{"compound": "Y₃SbTe₂", "space_group": "Immm", "method": "r2SCAN+rVV10", "V/N [Å^3/atom]": 29.2}
{"compound": "polar orthorhombic HfO₂", "space_group": "Pca2₁", "system": "Si at the Hf position paired with Y at the Hf position", "method": "DFT-HSE06", "remark": "the host may rearrange around Si_Hf–Y_Hf(+2); the host may rearrange around Y_Hf(+1)", "complex binding energy (Fermi level at the host's own trapped hole's level, positive means attraction) [eV]": 0.46}
{"compound": "YPtSb", "space_group": "F4̄3m", "system": "at T = 600 K", "method": "DFT-r2SCAN", "κph [W/(m·K)]": 2.0, "isotopically pure κph [W/(m·K)]": 2.0, "lattice thermal conductivity at a grain size of 100 nm [W/(m·K)]": 1.5, "lattice contribution to the thermal diffusivity [mm²/s]": 1.1, "CV [MJ/(m³ K)]": 1.73, "heat-capacity-weighted anharmonic linewidth-to-frequency ratio in percent": 2.8}
{"compound": "Ca₂Ag₃RuO₆", "space_group": "C2/m", "method": "DFT-r2SCAN", "energy separation to the next valence band of the same spin [eV]": 0.01}
{"compound": "LaYRhIr", "space_group": "F-43m", "method": "DFT-r2SCAN", "imaginary part of the interband dielectric function at 0.5 eV": 91, "imaginary part of the interband dielectric function at 0.75 eV": 55, "imaginary part of the interband dielectric function at 1 eV": 38, "imaginary part of the interband dielectric function at 1.25 eV": 27, "imaginary part of the interband dielectric function at 1.5 eV": 20, "imaginary part of the interband dielectric function at 2 eV": 15}
{"compound": "RbNaMnCl₆", "space_group": "P312", "method": "r2SCAN+U+rVV10 shifted to the HSE06 gap", "calculated absorption onset energy minus bandgap [eV]": 0.10, "photon energy hν at the 10 per micron onset of direct absorption [eV]": 2.81, "direct absorption coefficient at 589 nm [per μm]": 0.00, "limiting efficiency of a 0.5-micrometre-thick solar cell based on the direct absorption spectrum [%]": 11.8}
{"compound": "Hg₅Zn₂Se₃Te₄", "space_group": "R3m", "method": "r2SCAN-L", "remark": "doubtful: it includes the strain energy of another functional's geometry", "ΔEf [eV/atom]": -0.25}
{"compound": "Ni₆PtCu₂", "space_group": "C2/m", "method": "DFT-r2SCAN", "plasma energy ħω_p [eV]": 5.12, "rms Fermi velocity ⟨v_F²⟩^(1/2) [×10⁵ m/s]": 3.36, "ρ0 × λ [×10⁻¹⁶ Ω m²]": 9.27, "minimum plasma frequency [eV]": 4.84, "ħω_p (max) [eV]": 5.41, "electrical resistivity times electron mean free path (ρ·λ) for transport along the best axis [×10⁻¹⁶ Ω m²]": 7.99}
{"compound": "LuCuSb₂", "space_group": "P4/nmm", "method": "DFT-r2SCAN", "magnitude of the Cu quadrupole coupling constant [MHz]": 0.788, "maximum copper nuclear quadrupole resonance (NQR) frequency [MHz]": 0.394}
{"compound": "Cs₂Ba₃Cu₂Sb₂S₁₀", "space_group": "C2/m", "system": "As at the S position, crystallographic position 8j, x/a = 0.06, y/b = 0.14, z/c = 0.74", "method": "r2SCAN+rVV10 with HSE06 band edges", "remark": "further charges may be stable", "unpaired electron number in the q = +1 state": 2, "unpaired electron number in the q = 0 state": 1, "unpaired electron number in the q = -1 state": 0.00}
{"compound": "V₂Ir₃Pt₃", "space_group": "P6̄m2", "system": "Fe at the vanadium position (site 2 of 2), 1/6 substitution", "method": "PBEsol+DMFT", "maximum dynamically screened moment of a d shell in the paramagnetic state [Bohr magnetons]": 2.659, "max. d-shell μ_inst [Bohr magnetons]": 2.860}
{"compound": "Ti₂NbGa", "space_group": "Cmcm", "system": "(010) surface plane", "method": "DFT-r2SCAN", "E_vac − EF [eV]": 4.53}
{"compound": "Eu₂H₃Cl", "space_group": "P3̄m1", "method": "DFT-r2SCAN", "√⟨u_c²⟩ of Eu at 298 K [angstrom]": 0.097, "Eu RMS displacement ⊥ c at 298 K [angstrom]": 0.099, "√⟨u_c²⟩ of H at 298 K [angstrom]": 0.175, "H RMS displacement ⊥ c at 298 K [angstrom]": 0.163, "√⟨u_c²⟩ of Cl at 298 K [angstrom]": 0.100, "Cl RMS displacement ⊥ c at 298 K [angstrom]": 0.121}
{"compound": "amorphous Ta₀.₈₄Ba₀.₁₆O₂.₂₆", "method": "r2SCAN+rVV10", "remark": "a learned potential made the glass", "mass per unit volume [g/cm3]": 7.114, "Young modulus [GPa]": 75.902, "average cation coordination number": 6.005, "mean bond distance [angstrom]": 2.148, "ΔEf [eV/atom]": -3.103}
{"compound": "Sr₃HgIn", "space_group": "Cmcm", "method": "DFT-r2SCAN", "V/N [Å^3/atom]": 37.2}
{"compound": "1T-PdTe₂", "system": "at T = 300 K", "method": "r2SCAN+rVV10", "median vg (heat carriers, lowest-κ direction) [km s⁻¹]": 0.96, "median lifetime of heat-carrying phonons along the direction of lowest thermal conductivity [ps]": 12}
{"compound": "alpha-Zn₂V₂O₇", "method": "PET-MAD-S 1.6 (machine-learned potential)", "V/N [Å^3/atom]": 13.1, "experiment": "Zn2V2O7 (C2/m): volume 12.71 Å³/atom (diffraction)"}
{"compound": "K₂SmYO₄", "space_group": "P2/m", "method": "DFT-r2SCAN", "remark": "4f levels left out", "E above hull [meV atom⁻¹]": 4, "crystal density [g/cm3]": 4.79}
{"compound": "Dy₃CuGeS₇", "space_group": "P6₃", "method": "DFT-HSE06", "remark": "4f levels left out", "calculated band-gap energy [eV]": 2.85}
{"compound": "Tl₃AtBr₂", "space_group": "Immm", "method": "r2SCAN+rVV10", "E above hull [meV atom⁻¹]": 40, "crystal density [g/cm3]": 7.04, "energy of formation including the spin-orbit interaction [eV/atom]": -0.690}
{"compound": "InSiTe3", "space_group": "C2/m", "system": "As on Te's site, site 8j at 0.24 0.17 0.74, in the growth that favours it most", "method": "r2SCAN+rVV10 with HSE06 band edges", "formation energy E_f of the defect with charge +1 for a Fermi level at the top of the valence band [eV]": 1.01, "formation energy E_f of the defect with charge 0 for a Fermi level at the top of the valence band [eV]": 1.35, "formation energy E_f of the defect with charge -1 for a Fermi level at the top of the valence band [eV]": 1.40}
{"compound": "CoSbO₂(PO₄)", "space_group": "I4₁/amd", "method": "r2SCAN+U+rVV10", "crystal density [g/cm3]": 5.11, "ΔE vs. competing phases [meV atom⁻¹]": 120}
{"compound": "ordered Ni₃Sn₀.₅Si₀.₅", "space_group": "P4/mmm", "method": "DFT-r2SCAN", "elastic shear modulus [GPa]": 94.3, "Young modulus [GPa]": 246, "Poisson ratio": 0.30, "crystal density [g/cm3]": 9.03, "bulk modulus [GPa]": 208, "universal anisotropic index": 0.43}
{"compound": "Sr3GaP3", "space_group": "Cmce", "system": "(201) surface, ending in Sr over P, Sr, P, Ga, Sr, P and Sr", "method": "r2SCAN+rVV10", "direction-averaged surface stress (tensile positive) [N/m]": 0.6}